DFT results

CeIr$_{3}$B (space group Pm$\bar{3}$m, no. 221)
functional: PBEsol
lattice parameter a: 4.221 Å
crystal density: 16.06 g/cm3
mean nearest-neighbor separation: 2.286 Å
minimum first-shell distance around B: 2.111 Å
longest B–X distance (X = first-shell neighbor): 2.111 Å

Se (space group R$\bar{3}$m, no. 166)
functional: vdW-DF3-opt1
volume per atom: 25 Å³ per atom
experiment: Se (P21/c): volume 29.25 Å³/atom (150 K, diffraction)

Cd2AsI (space group I-42d), at 1 GPa
functional: optB88-vdW
softest optical mode frequency at q = 0 (negative if unstable): 15.49 1/cm

rock-salt MgSe (100) (space group Fm$\bar{3}$m, no. 225)
functional: the study of adsorption in HSE06 (starting from r2SCAN's structures)
HSE06 adsorption energy of CO: -0.32 eV

CaAl2Si2-type BaCd$_{2}$As$_{2}$ (space group P$\bar{3}$m1, no. 164), $\mathrm{Li_{Cd}}$ center, at the allowed chemical potentials that minimize its formation energy
functional: r2SCAN+rVV10 with HSE06 band edges
formation energy in the 0 charge state with the Fermi level at the valence band maximum: 0.35 eV
formation energy in the -1 charge state with the Fermi level at the valence band maximum: 0.36 eV

K2NHS2O6 (space group C2/c)
functional: r2SCAN
remark: has imaginary modes; without LO-TO splitting
ω$_{max}$(Γ): 3550 1/cm

La$_{3}$CuAg$_{2}$In$_{3}$ (space group P$\bar{6}$2m, no. 189)
functional: r2SCAN
principal component of the electric field gradient at the lanthanum site: 1.97 ×10²¹ V/m²
lanthanum electric field gradient (EFG) asymmetry parameter: 0.98
magnitude of C$_{Q}$(La): 9.82 MHz
highest La NQR frequency: 1.89 MHz
principal component of the electric field gradient at the copper site: -0.99 ×10²¹ V/m²
copper electric field gradient (EFG) asymmetry parameter: 0.00

SrGaSb (110) (space group Pnma, no. 62), slab thickness = 8.3 Å
functional: r2SCAN
surface energy per unit area: 0.6 J m⁻²

NdPd2Si2 (space group I4/mmm, #139)
functional: r2SCAN
per cent change in a-axis length for a unit-cell volume change of 1 per cent: 0.38
percentage change in lattice constant c for a volume change of 1%: 0.23

pyrochlore Bi$_{2}$Pt$_{2}$O$_{7}$
functional: HSE06
theoretical E$_{gap}$: 2.1 eV

RbLiTlF5 (space group C2/c)
functional: r2SCAN
VB1–VB2 splitting: 0.00 eV

Ag2Al2TeSe3 (space group C2), F on Te's site
functional: r2SCAN+rVV10 with HSE06 band edges
ZPL (e⁻ capture at q = 0): 1.27 eV
relaxation energy E$_{rel}$ (electron capture, initial charge 0): 0.36 eV
mean phonon energy ħω for electron capture at q = 0: 30 meV
lower bound on the Huang–Rhys factor S for electron capture in charge state 0: 12.1
classical electron capture barrier for charge state 0: 0.58 eV
PL band maximum ħω_max for radiative capture of a CBM electron in charge state 0: 0.91 eV

C22H13IO2 (space group P-1)
functional: r2SCAN+rVV10
d$_{NN}$(C–H): 1.08 Å
d$_{NN}$(C–O): 1.21 Å
d$_{NN}$(C–C): 1.35 Å
d$_{NN}$(C–I): 2.07 Å

SnSe2 (space group R-3m), electrons
functional: HSE06 + spin-orbit coupling
S (900 K, doping 1e+18 cm⁻³): -422 uV/K
S (900 K, doping 1e+19 cm⁻³): -400 uV/K
S (900 K, doping 1e+20 cm⁻³): -214 uV/K
S (900 K, doping 1e+21 cm⁻³): -71 uV/K

ScMg$_{7}$N$_{2}$ (space group P$\bar{3}$m1, no. 164)
functional: r2SCAN
ΔE$_{f}$: -0.6 eV per atom

cubic Sc$_{2}$O$_{3}$ (space group Ia$\bar{3}$, no. 206), $\mathrm{N_{O}}$–$\mathrm{F_{O}}$ complex
functional: r2SCAN
remark: the host may rearrange around F_O–N_O(+5)
metastable (4+/5+) charge transition level above the VBM: 0.12 eV